Computed values

At the DD-r2SCANH with spin-orbit coupling level, InCdPS (Pmn2<sub>1</sub>) shows a computed band gap of 1.8 eV.
According to PBE, rock-salt lead telluride has a computed band gap of 0.8 eV. Experiment gives it a band gap of 0.29 eV (cubic, 300 K).
According to r2SCAN, Sc<sub>3</sub>Dy<sub>2</sub>S<sub>6</sub> (P-31c) (remark: 4f levels left out) has a computed band gap of 0.0 eV.
According to G0W0 with spin-orbit coupling, BiRbS<sub>2</sub> (R-3m) has a computed band gap of 1.7 eV. As measured, it has a band gap of 1.36 eV (300 K, thermal gap).
At the PBE+D3(BJ) level, sinoite (disilicon dinitride oxide) ((001)-plane biaxial strain: -4.5%) shows a computed band gap of 5.5 eV.
According to r2SCAN, N<sub>2</sub>H<sub>8</sub>NaGaF<sub>6</sub> (Fm-3m) has a computed band gap of 7.0 eV.
According to TPSS, GaBNP (P3m1) has a computed band gap of 0.5 eV.
At the GW (G₀W₀@HSE06) level, Li<sub>6</sub>NI<sub>3</sub> (I4/m) shows a computed band gap of 4.5 eV.
At the PBEsol level, VTiSiGe (Cmm2) (same cell size and shape as TiNbSiGe) shows a computed band gap of 0.0 eV.
According to r2SCAN, MgSnGe2O7 (C2) (on the lattice of CdSnGe2O7) has a computed band gap of 2.9 eV.
According to r2SCAN+U, manganese(III) fluoride (Fmmm) has a computed band gap of 1.4 eV.
At the r2SCAN level, Ga<sub>2</sub>BeS<sub>4</sub> (I-42m) shows a computed band gap of 2.8 eV.
According to PW91, the ordered MgS<sub>0.5</sub>Se<sub>0.5</sub> (11-20) surface (R3m) (film 18.2 angstroms in thickness) has a computed band gap of 3.0 eV.
According to PBE, ScAlO3 (Cm) has a computed band gap of 4.0 eV.
According to PBE, D019 GaTi<sub>3</sub> has a computed band gap of 0.0 eV.
According to r2SCAN, RbTaF6 (R-3) has a computed band gap of 7.1 eV.